With HSE06, we obtain for Ba4Si2Te5Se3 (space group P1) an ion-clamped dielectric constant of 5.85, an optical index n of 2.42, an optical anisotropy Δn of 0.074, a sub-bandgap reflectance of 0.172 and a clamped-ion polarisability of 70.7 Å³ per formula unit.
With HSE06, we obtain for MoGaScO6 (space group P42nm) an ion-clamped dielectric constant of 5.14, an optical index n of 2.27, an optical anisotropy Δn of 0.079, a sub-bandgap reflectance of 0.150 and a clamped-ion polarisability of 13.7 Å³ per formula unit.
Calculations on PdF4 (space group Fdd2) with HSE06 yield an ion-clamped dielectric constant of 3.28, an optical index n of 1.81, an optical anisotropy Δn of 0.195, a sub-bandgap reflectance of 0.083 and a clamped-ion polarisability of 6.44 Å³ per formula unit.
With r²SCAN+rVV10 and HSE06, we obtain for Ag2GeF8 (space group C2/m) an ion-clamped dielectric constant of 2.80, an ε_ionic of 4.71, an optical index n of 1.67, an optical anisotropy Δn of 0.240, a sub-bandgap reflectance of 0.063 and a clamped-ion polarisability of 12.6 Å³ per formula unit.
Calculations on Pt3Ni2O8 (space group C2/m) with HSE06 yield an ion-clamped dielectric constant of 5.99, an optical index n of 2.45, an optical anisotropy Δn of 0.416, a sub-bandgap reflectance of 0.176 and a clamped-ion polarisability of 21.9 Å³ per formula unit.
With r²SCAN, we obtain for Ga2LiKCs4F12 (space group R-3m) an ion-clamped dielectric constant of 2.20, an ε_ionic of 4.99, an optical index n of 1.48, an optical anisotropy Δn of 0.007, a sub-bandgap reflectance of 0.038 and a clamped-ion polarisability of 23.9 Å³ per formula unit.
Calculations on SrBaAs2 (space group P-62m) with HSE06 yield an ion-clamped dielectric constant of 6.98, an optical index n of 2.64, an optical anisotropy Δn of 0.511, a sub-bandgap reflectance of 0.203 and a clamped-ion polarisability of 21.1 Å³ per formula unit.
With HSE06, we obtain for Zr2Pt2GaBi (space group I-42d) an ion-clamped dielectric constant of 16.6, an optical index n of 4.07, an optical anisotropy Δn of 0.009, a sub-bandgap reflectance of 0.367 and a clamped-ion polarisability of 25.6 Å³ per formula unit.
With r²SCAN and HSE06, we obtain for CoCa6N5 (space group P63/mcm) an ion-clamped dielectric constant of 5.14, an ε_ionic of 8.16, an optical index n of 2.27, an optical anisotropy Δn of 0.218, a sub-bandgap reflectance of 0.150 and a clamped-ion polarisability of 28.1 Å³ per formula unit.
Calculations on ScTlS2 (space group P63/mmc) with r²SCAN yield an ion-clamped dielectric constant of 7.89, an ε_ionic of 20.0, an optical index n of 2.81, an optical anisotropy Δn of 0.142, a sub-bandgap reflectance of 0.226 and a clamped-ion polarisability of 15.4 Å³ per formula unit.
With r²SCAN and r²SCAN+rVV10, we obtain for Pt3P2S8 (space group P-3m1) an ion-clamped dielectric constant of 6.07, an ε_ionic of 0.62, an optical index n of 2.46, an optical anisotropy Δn of 0.018, a sub-bandgap reflectance of 0.178 and a clamped-ion polarisability of 46.1 Å³ per formula unit.
With HSE06, we obtain for SnSrLi2S4 (space group I-42m) an ion-clamped dielectric constant of 4.54, an optical index n of 2.13, an optical anisotropy Δn of 0.018, a sub-bandgap reflectance of 0.130 and a clamped-ion polarisability of 23.2 Å³ per formula unit.
Calculations on In2S3 (space group I41md) with HSE06 yield an ion-clamped dielectric constant of 4.30, an optical index n of 2.07, an optical anisotropy Δn of 0.026, a sub-bandgap reflectance of 0.122 and a clamped-ion polarisability of 18.7 Å³ per formula unit. When In2S3 (I41/amd) is measured, the electronic permittivity is 6.5. When In2S3 (γ, P-3m1) is measured, the refractive index is 3.06 (300 K, As-doped).
Calculations on CsC2AsH6Se2 (space group C2/c) with r²SCAN yield an ion-clamped dielectric constant of 3.18, an ε_ionic of 1.66, an optical index n of 1.78, an optical anisotropy Δn of 0.195, a sub-bandgap reflectance of 0.079 and a clamped-ion polarisability of 22.3 Å³ per formula unit.
With r²SCAN, we obtain for palmierite-type strontium orthophosphate an ion-clamped dielectric constant of 2.96, a min. optical phonon freq. (Γ point) of 65 cm^-1, a highest Γ-point phonon frequency including LO–TO splitting of 1154 cm^-1 and a mean infrared-active phonon frequency of 89 cm^-1.
Calculations on stannite ZnCu2SiTe4 with r²SCAN yield an ion-clamped dielectric constant of 11.20, a min. optical phonon freq. (Γ point) of 57 cm^-1, a highest Γ-point phonon frequency including LO–TO splitting of 353 cm^-1 and an inverse effective dielectric constant (1/ε∞ − 1/ε_0) of 0.0116.
Calculations on InAgSiS4 (space group I-4) with r²SCAN yield an ion-clamped dielectric constant of 5.41, an ε_ionic of 3.25, an optical index n of 2.33, an optical anisotropy Δn of 0.011, a sub-bandgap reflectance of 0.159 and a clamped-ion polarisability of 24.1 Å³ per formula unit.
With HSE06, we obtain for Nb6Ba3Si4O26 (space group P-62m) an ion-clamped dielectric constant of 3.95, an optical index n of 1.99, an optical anisotropy Δn of 0.174, a sub-bandgap reflectance of 0.109 and a clamped-ion polarisability of 64.8 Å³ per formula unit.
Calculations on RuZnSbO6 (space group P42nm) with HSE06 yield an ion-clamped dielectric constant of 6.11, an optical index n of 2.47, an optical anisotropy Δn of 0.202, a sub-bandgap reflectance of 0.180 and a clamped-ion polarisability of 14.9 Å³ per formula unit.
Calculations on CrZrNbO6 (space group P42nm) with HSE06 yield an ion-clamped dielectric constant of 5.04, an optical index n of 2.24, an optical anisotropy Δn of 0.135, a sub-bandgap reflectance of 0.147 and a clamped-ion polarisability of 14.2 Å³ per formula unit.
With HSE06, we obtain for GeTa3P6O24 (space group R3) an ion-clamped dielectric constant of 3.57, an optical index n of 1.89, an optical anisotropy Δn of 0.336, a sub-bandgap reflectance of 0.095 and a clamped-ion polarisability of 51.3 Å³ per formula unit.
With r²SCAN, we obtain for AlAgSiS4 (space group I-4) an ion-clamped dielectric constant of 4.95, an ε_ionic of 2.41, an optical index n of 2.22, an optical anisotropy Δn of 0.015, a sub-bandgap reflectance of 0.144 and a clamped-ion polarisability of 21.0 Å³ per formula unit.
With r²SCANh, we obtain for InZnAsTe (space group R3m) an ion-clamped dielectric constant of 9.44, a min. optical phonon freq. (Γ point) of 45 cm^-1 and a highest Γ-point phonon frequency including LO–TO splitting of 243 cm^-1.
With HSE06, we obtain for beta-magnesium molybdate an ion-clamped dielectric constant of 3.08, an optical index n of 1.75, an optical anisotropy Δn of 0.024, a sub-bandgap reflectance of 0.075 and a clamped-ion polarisability of 7.85 Å³ per formula unit. When MgMoO4 (C2/m) is measured, the refractive index is 1.83 (powder, at 589 nm, middle principal value, grain immersion in white light).
Calculations on Nd2(C3H2O6)3·6H2O (space group R32) with r²SCAN and r²SCAN+rVV10 yield an ion-clamped dielectric constant of 2.37, an ε_ionic of 2.31, an optical index n of 1.54, an optical anisotropy Δn of 0.032, a sub-bandgap reflectance of 0.045 and a clamped-ion polarisability of 41.8 Å³ per formula unit.
Calculations on MoGaSbO6 (space group P42nm) with r²SCAN and HSE06 yield an ion-clamped dielectric constant of 4.82, an ε_ionic of 10.2, an optical index n of 2.20, an optical anisotropy Δn of 0.152, a sub-bandgap reflectance of 0.140 and a clamped-ion polarisability of 13.3 Å³ per formula unit.
With HSE06, we obtain for Sr2Zn3P2O14Te2 (space group P21/c) an ion-clamped dielectric constant of 3.18, an optical index n of 1.78, an optical anisotropy Δn of 0.106, a sub-bandgap reflectance of 0.079 and a clamped-ion polarisability of 31.6 Å³ per formula unit.
With r²SCANh, we obtain for chalcopyrite BeSiAs2 an ion-clamped dielectric constant of 9.15, a min. optical phonon freq. (Γ point) of 131 cm^-1, a highest Γ-point phonon frequency including LO–TO splitting of 561 cm^-1 and a largest principal static dielectric constant of 10.3.
With r²SCANh, we obtain for Ga4CdBaO8 (space group P-31m) an ion-clamped dielectric constant of 3.47, a min. optical phonon freq. (Γ point) of 44 cm^-1 and a highest Γ-point phonon frequency including LO–TO splitting of 898 cm^-1.
With HSE06, we obtain for ZrMgN2 (space group I41/amd) an ion-clamped dielectric constant of 7.42, an optical index n of 2.72, an optical anisotropy Δn of 0.085, a sub-bandgap reflectance of 0.214 and a clamped-ion polarisability of 7.44 Å³ per formula unit.
Calculations on CoCaN (space group P4/mmm) with HSE06 yield an ion-clamped dielectric constant of 10.3, an optical index n of 3.21, an optical anisotropy Δn of 0.308, a sub-bandgap reflectance of 0.276 and a clamped-ion polarisability of 8.14 Å³ per formula unit.
With HSE06, on the structure from r²SCAN+rVV10, we obtain for Sr2EuP2O8 (space group R-3m) an ion-clamped dielectric constant of 3.03.